Computed values

rock-salt NaF, Schottky pair
functional: r2SCAN
formation energy in the dilute limit (unbound, fully charged defects): 3.05 eV

Rh$_{2}$CuZn intermetallic in C2/m
functional: r2SCAN
real permittivity ε′ at 633 nm: -12
Im(ε) at 633 nm: 21

gallium aluminum nitride Ga$_{3}$AlN$_{4}$ in I$\bar{4}$2m, -4.5% uniaxial strain along [001], other dimensions held
functional: B1WC
calculated E$_{g}$ (direct): 3.781 eV
expt.: Ga3AlN4 (alloy, P63mc): band gap = 3.95 eV (film, 106 nm, 300 K, spectroscopic ellipsometry)

α-Sn in Fd$\bar{3}$m
functional: HSE06 with spin–orbit coupling
intrinsic Seebeck coefficient at 300 K with DOS scattering: -62 μV K⁻¹
intrinsic Seebeck coefficient at 600 K with DOS scattering: -53 μV K⁻¹
intrinsic Seebeck coefficient at 900 K with DOS scattering: -50 μV K⁻¹